compound; symmetry; system; functional; remark; result; measured
eulytine-type Bi4Ge3O12(110) covered by B2 TbZn(110); -; -; r2SCAN+rVV10; -; "shortest interatomic distance across the interface 2.11 Å; interface dipole Δ -0.42 eV"; -
AlFeNb6; Pm-3; -; r²SCAN; -; "elastic constant C11 323 GPa; elastic constant C12 92.8 GPa; elastic constant C44 63.5 GPa"; -
amorphous AlN (atomic ratio Al:N = 50:50); -; substitutional Sc impurity at the Al site (Sc_{Al}); HSE; "this method missed its lab check in oxides; a learned potential made the glass; only 2 of 6 sites gave a value"; spread (1σ) across sites of the vertical defect level above Ev for charge -1 to 0 0.49 eV; -
spinel SnInCuS4; Imma; -; r2SCAN+rVV10; -; average volume per atom 21 Å³ per atom; -
cubic Hf3N4; -; +3% biaxial strain in the (110) plane; HSE; -; average volume per atom 11 Å³ per atom; unstrained Hf3N4 (I-43d): volume 10.75 Å³/atom (diffraction)
Zn0.3125Cd0.6875S0.375Se0.625/CdS0.8125Se0.1875 interface, pseudomorphic on InP(001); -; -; HSE06+SOC; -; "CBM of the second layer relative to the first layer -0.136 eV; VBM of the first layer relative to the second layer 0.253 eV; calculated bandgap of the first layer 1.787 eV; calculated bandgap of the second layer 1.905 eV"; -
CoNaPO4; Pnma; -; r2SCAN+U shifted to the HSE06 gap; -; "photon energy at which the direct absorption coefficient reaches 1 μm⁻¹ 4.98 eV; calculated E_onset − Eg 0.04 eV; photon energy at which the direct absorption coefficient reaches 10 μm⁻¹ 5.93 eV; linear absorption coefficient (direct transitions, 589 nm) 0.00 per μm; ideal solar cell efficiency for a 0.5 μm thick absorber with direct absorption only 0.0 %"; -
PtSn2ZrSe8; P2/m; at 2 GPa; BEEF-vdW; -; average volume per atom 25 Å³ per atom; -